Computed values

strontium metaniobate (011) [P2$_{1}$/c] grown on calcium sulfide (100) [Fm$\bar{3}$m]
functional: r2SCAN+rVV10
interfacial work of separation: 0.630 J/m^2
minimum atom–atom distance between film and substrate: 2.28 Å
interfacial dipole: -0.761 eV

C14H16O4Se in C2/c
functional: r2SCAN+rVV10
electron effective mass in a direction tilted 2 degrees from the c axis: 3.0 m_e
electron effective mass m$_{e}$* along the b direction: 5.3 m_e
electron effective mass m* along a direction tilted 2° from the reciprocal axis a*: 27 m_e

molybdenum tin sulfide MoSnS$_{4}$ in Pmmn
functional: LDA
mean density of states in a window of roughly ±0.4 eV centred on E$_{F}$: 0.402 states/eV per atom

Y3PS2 in P-3m1
functional: LDA
mean density of states in a window of roughly ±0.2 eV centred on E$_{F}$: 0.381 states/eV per atom

BaP$_{2}$TeO$_{8}$ in C2/m
functional: r2SCAN
elastic modulus c$_{44}$: 36.2 GPa
elastic modulus c$_{55}$: 31.6 GPa
elastic modulus c$_{66}$: 23.9 GPa
elastic modulus c$_{15}$: -10.1 GPa
elastic modulus c$_{25}$: -14.0 GPa
elastic modulus c$_{35}$: -14.0 GPa

Y$_{3}$MgAl intermetallic in Cmcm
functional: r2SCAN
elastic modulus c$_{44}$: 57.6 GPa
elastic modulus c$_{55}$: 24.4 GPa
elastic modulus c$_{66}$: 56.9 GPa

Sr$_{3}$Pt$_{8}$Ag intermetallic in R3m
functional: r2SCAN
ρλ along the worst axis: 15.1 ×10⁻¹⁶ Ω m²

PdAsTe in P2$_{1}$3
functional: r2SCAN
unscreened intraband plasma energy: 4.11 eV
energy of the lowest-lying plasmon: 18.38 eV
percentage of solar radiation absorbed by an opaque slab: 43 %
daylight transmittance of a 10 nm film: 22 %
average interband ε₂ between 800 and 2500 nm: 27

ω-Ti
functional: r2SCAN
axial thermal expansivity (1/a)(da/dT) at 300 K: 13.4 10⁻⁶/K
thermal expansion coefficient along the b axis at 300 K: 13.4 10⁻⁶/K
coefficient of thermal expansion (CTE) in the c direction at 300 K: 3.4 10⁻⁶/K
expt.: linear thermal expansion coefficient 8.44 10⁻⁶/K (polycrystal, in the basal plane, 300 K, X-ray diffraction), linear thermal expansion coefficient 8.25 10⁻⁶/K (polycrystal, along c, 300 K, X-ray diffraction)

Hf$_{3}$Pt$_{2}$NiAl$_{3}$ intermetallic in P$\bar{6}$2m, [0001] axis strained uniaxially by +1.6%
functional: PBEsol
mean density of states in a window of roughly ±0.2 eV centred on E$_{F}$: 0.340 states/eV per atom
elastic strain energy: 1.506 meV/atom
uniaxial stress (+ tensile, − compressive): 1.357 GPa

LaY$_{3}$Al$_{4}$ intermetallic in P4/mmm
functional: r2SCAN
reflectance (λ = 450 nm): 62 %
reflectance (λ = 550 nm): 63 %
reflectance (λ = 633 nm): 63 %
reflectance (λ = 650 nm): 62 %

Ni$_{2}$O(BO$_{3}$) in Pnma
functional: r2SCAN+U
shear modulus: 75.4 GPa
elastic modulus: 197 GPa
Poisson ratio: 0.31
density: 5.01 g cm⁻³
bulk modulus B: 168 GPa
universal elastic anisotropy (A$_{U}$): 0.97